DFT results

* orthorhombic Cu2AuAl (Pmmn): r2SCAN bulk modulus B_0 153 GPa
* TmNi2P2 (I4/mmm): r2SCAN bulk modulus B_0 165 GPa
* tetragonal diberyllium boride (I4/mcm): r2SCAN bulk modulus B_0 167 GPa; vs measured: Be2B (Fm-3m): bulk modulus = 126 GPa (ceramic, ultrasonic velocity)
* orthorhombic cobalt orthovanadate (Cmc2_1): r2SCAN+U bulk modulus B_0 132 GPa; vs measured: Co3V2O8 (Cmce): bulk modulus = 122 GPa (powder, high-pressure X-ray diffraction to 9.3 GPa)
* ScHf5N5 (C2/m): r2SCAN bulk modulus B_0 240 GPa
* CoNi3Cu6 (C2): SevenNet-0 (machine-learned potential) bulk modulus B_0 150 GPa
* Hf3TaPbBi3 (R3): r2SCAN bulk modulus B_0 109 GPa
* cubic Co21Al2B6 (Fm-3m): r2SCAN bulk modulus B_0 231 GPa
* Na2TlBiI3Br3 (P1): PBEsol bulk modulus B_0 14 GPa
* rhombohedral CaPd3V4O12 (R-3): r2SCAN+U bulk modulus B_0 226 GPa
* tetragonal Sc4FeCo (P4/mmm): r2SCAN bulk modulus B_0 69 GPa
* TbNiAl4 (Cmcm): r2SCAN bulk modulus B_0 101 GPa
* tetragonal CoNi2Pd (P4/mmm): r2SCAN bulk modulus B_0 209 GPa
* monoclinic U2Ti3Si4 (P2_1/c): r2SCAN bulk modulus B_0 102 GPa
* rhombohedral CoMnCr2Se6 (R3): r2SCAN bulk modulus B_0 82 GPa
* tetragonal Sr2CuGaO3S (P4/nmm): r2SCAN bulk modulus B_0 104 GPa
* NbWO4 (P21): r2SCAN bulk modulus B_0 273 GPa
* trigonal GaIn3N3As (P3m1): PET-MAD-S 1.6 (machine-learned potential) bulk modulus B_0 109 GPa
* orthorhombic Ba2Y2O5 (Ima2): r2SCAN bulk modulus B_0 90 GPa
* IrPdCo2Si2 (P4mm): SevenNet-l3i5 (machine-learned potential) bulk modulus B_0 236 GPa
* Ca3Cr2Si3O12 garnet: r2SCAN+U bulk modulus B_0 161 GPa; vs measured: bulk modulus = 165.2 GPa (uvarovite)
* tetragonal TiMoGa6 (I4_1/amd): r2SCAN bulk modulus B_0 133 GPa
* tetragonal V4MnRu5 (P4/mmm): r2SCAN bulk modulus B_0 233 GPa
* rhombohedral Y2TeSe (R3m): r2SCAN bulk modulus B_0 70 GPa
* monoclinic CuF2 (P21/c): r2SCAN bulk modulus B_0 84 GPa
* LiZnN (F-43m): r2SCAN bulk modulus B_0 129 GPa
* HfTa3Pd2Si4 (Cm): PBEsol bulk modulus B_0 210 GPa
* rhombohedral Sb2Te2S (R-3m): r2SCAN+rVV10 bulk modulus B_0 32 GPa
* orthorhombic Al2Ga2PAsSb2 (Amm2): SevenNet-0 (machine-learned potential) bulk modulus B_0 54 GPa
* tetragonal CaCuAuGa2 (I-4m2): r2SCAN bulk modulus B_0 78 GPa
* InVO4 (Cmcm): HSE06+D3 bulk modulus B_0 92 GPa; vs measured: bulk modulus = 69 GPa (powder, synchrotron X-ray diffraction in a diamond-anvil cell)
* hexagonal Sc3CuGa3Ge2 (P-62m): MACE-MPA-0 (machine-learned potential) bulk modulus B_0 95 GPa